{"compound": "Cd2 O3 Zn1", "space_group": "Imm2, No. 44", "system": "holes", "method": "HSE06 + SOC", "Seebeck coefficient α for a doping density of 1e+18/cm³ at 600 K [μV/K]": 756, "Seebeck coefficient α for a doping density of 1e+19/cm³ at 600 K [μV/K]": 557, "Seebeck coefficient α for a doping density of 1e+20/cm³ at 600 K [μV/K]": 361, "Seebeck coefficient α for a doping density of 1e+21/cm³ at 600 K [μV/K]": 178}
{"compound": "Cd1 Cu2 S4 Si1", "space_group": "I-42m, No. 121", "system": "temperature: 300", "method": "Boltzmann equation in r²SCAN+rVV10", "BTE-calculated mean phonon thermal conductivity κph at room temperature using the r²SCAN functional [W/(m K)]": 4.56, "worst-direction phonon thermal conductivity kph at room temperature (Boltzmann transport, r2SCAN) [W/(m K)]": 3.81, "κL,max/κL,min at room temperature (r2SCAN, BTE)": 1.29, "mean fractional phonon linewidth ⟨Γ/ω⟩ at room temperature from vdW-corrected r²SCAN [%]": 3.1}
{"compound": "K3Cu3As2", "space_group": "R-3m", "method": "r²SCAN", "effective mass of electrons [m_e]": 0.43}
{"compound": "Al2 Br2 I6 Ti1", "space_group": "C2/m, No. 12", "method": "HSE", "largest sphere-integrated Ti moment magnitude [Bohr magnetons]": 1.63}
{"compound": "Hf1 I2", "space_group": "P63/mmc, No. 194", "system": "temperature: 600, bands: hse06, carriers: holes, doping: 19", "method": "r²SCAN's bands fitted to HSE06's (with spin-orbit coupling)", "Eg of the adopted band structure in HSE06 with spin-orbit interaction [eV]": 0.67}
{"compound": "SnP4O11", "space_group": "C2/m", "method": "r²SCAN+rVV10", "hole self-trapping energy [eV]": 1.23, "hole polaron level above the VBM [eV]": 2.70}
{"compound": "Au1 La3 N3", "space_group": "P4/mmm, No. 123", "system": "+0.75% uniaxial strain along [100]", "method": "HSE", "D(E) averaged from about 0.2 eV below to about 0.2 eV above EF [states/eV per atom]": 0.223, "elastic strain energy [meV per atom]": 0.498, "σ_uniaxial (tensile > 0) [GPa]": 1.208}
{"compound": "NaOH·H2O", "space_group": "Pbca", "system": "holes", "method": "r²SCAN + SOC", "remark": "The holes are so heavy that they may hop rather than move in bands, which the calculation assumes", "Seebeck coefficient α for a doping density of 1e+18/cm³ at room temperature [μV/K]": 819, "Seebeck coefficient α for a doping density of 1e+19/cm³ at room temperature [μV/K]": 621, "Seebeck coefficient α for a doping density of 1e+20/cm³ at room temperature [μV/K]": 424, "Seebeck coefficient α for a doping density of 1e+21/cm³ at room temperature [μV/K]": 235}
{"compound": "O6 Ru1 Sr2 Zn1(31-1)", "space_group": "C2/m, No. 12", "system": "O termination above O", "method": "r²SCAN", "site-projected magnetic moment of the outermost Ru atoms [Bohr magnetons]": 0.69}
{"compound": "Heusler ScCu2In", "space_group": "Fm-3m, No. 225", "method": "r²SCAN", "volume per atom [Å³ per atom]": 16, "experiment": "volume 16.09 Å³/atom (diffraction)"}
{"compound": "ordered Mg0.8Zn0.2Au", "space_group": "P4/mmm, No. 123", "method": "r²SCAN", "bandgap calculated with spin–orbit coupling (SOC) [eV]": 0.00}
{"compound": "In2 Pd1 Sr2", "space_group": "C2/m, No. 12", "method": "r²SCAN", "CIELAB lightness": 82, "CIELAB a*": 0.00, "CIE b*": 8, "chroma (C*ab)": 8}
{"compound": "Ti2TlC MAX phase", "system": "holes", "method": "HSE06 + SOC", "Seebeck coefficient α for a doping density of 1e+18/cm³ at 600 K [μV/K]": 17, "Seebeck coefficient α for a doping density of 1e+19/cm³ at 600 K [μV/K]": 17, "Seebeck coefficient α for a doping density of 1e+20/cm³ at 600 K [μV/K]": 17, "Seebeck coefficient α for a doping density of 1e+21/cm³ at 600 K [μV/K]": 17}
{"compound": "tetragonal barium molybdate(VI)", "system": "at 300 K", "method": "r²SCAN", "50% quantile of the κL-weighted phonon frequency distribution [cm-1]": 50, "90% quantile of the κL-weighted phonon frequency distribution [cm-1]": 147}
{"compound": "zinc(II) oxide (ZnO)", "system": "complex formed by O-site S and Zn-site Ag", "method": "HSE", "remark": "Ag_Zn–S_O(+5) can rearrange into a lower defect; Ag_Zn–S_O(+5) has rearranged away from the named sites; the host may rearrange around Ag_Zn–S_O(+5); Ag_Zn–S_O(+5) may not be converged", "E(+5/+3) - E_VBM [eV]": 0.71, "E_CBM - E(+5/+3) [eV]": 1.82}
{"compound": "Mo1 O6 Ta2", "space_group": "P42/mnm, No. 136", "method": "HSE", "calculated energy gap [eV]": 1.2}